Simulation summary

In the lab, unstrained AgBiS2 (alloy, Fm-3m) shows a band gap of 0.79 eV (photothermal deflection spectroscopy). At the r2SCAN level, AgBiS2 (P-4m2) (on the lattice of AgInS2) shows a theoretical band-gap energy of 0.41 eV.
At the rev-vdW-DF2 level, Pd12Ti3Zr (P-3m1) shows a theoretical band-gap energy of 0.00 eV.
In the lab, GeS (Pnma) shows a band gap of 1.8 eV (300 K). According to CAM-B3LYP, orthorhombic GeS (structure relaxed with r2SCAN+rVV10) has a theoretical band-gap energy of 4.30 eV.
At the PET-OMAD-S (machine-learned potential) level, PbSnW6 (Pm-3) (superlattice with a 1 + 1 repeat) shows a formation enthalpy of 0.57 eV/atom.